{"compound": "stannite Cu2HgSnSe4", "space_group": "I-42m", "system": "-1.2% biaxial strain in the (001) plane", "method": "CAM-B3LYP", "computed smallest direct gap [eV]": 2.656, "experiment": "unstrained Cu2HgSnSe4 (stannite, I-42m): band gap 0.17 eV (300 K, direct)"}
{"compound": "Cs2TiWN4", "space_group": "I-4", "method": "HSE06", "computed smallest direct gap [eV]": 2.495, "modulus of rigidity (Hill average) [GPa]": 38.98, "Young's modulus (Voigt–Reuss–Hill average) [GPa]": 100.5, "elastic modulus C11 [GPa]": 141.0, "elastic modulus C12 [GPa]": 31.93, "elastic modulus C13 [GPa]": 63.91}
{"compound": "CsPbCO3H", "space_group": "P-6m2", "system": "at 3 GPa", "method": "HSE06@PBE", "computed smallest direct gap [eV]": 1.689}
{"compound": "lead metavanadate", "space_group": "P-31m", "method": "LAK", "computed smallest direct gap [eV]": 0.900, "experiment": "PbV2O6 (Pnma): band gap 2.6 eV"}
{"compound": "GeSi3O8", "space_group": "Pmmm", "method": "HSE06", "computed smallest direct gap [eV]": 6.220}
{"compound": "AsSb3S3Te3", "space_group": "Pm", "method": "evGW0@r2SCAN", "computed smallest direct gap [eV]": 0.456}
{"compound": "CdHgO2", "space_group": "R-3m", "method": "WC", "computed smallest direct gap [eV]": 0.216}
{"compound": "Pb3CdS2Se2", "space_group": "R-3m", "method": "TPSS", "computed smallest direct gap [eV]": 0.688}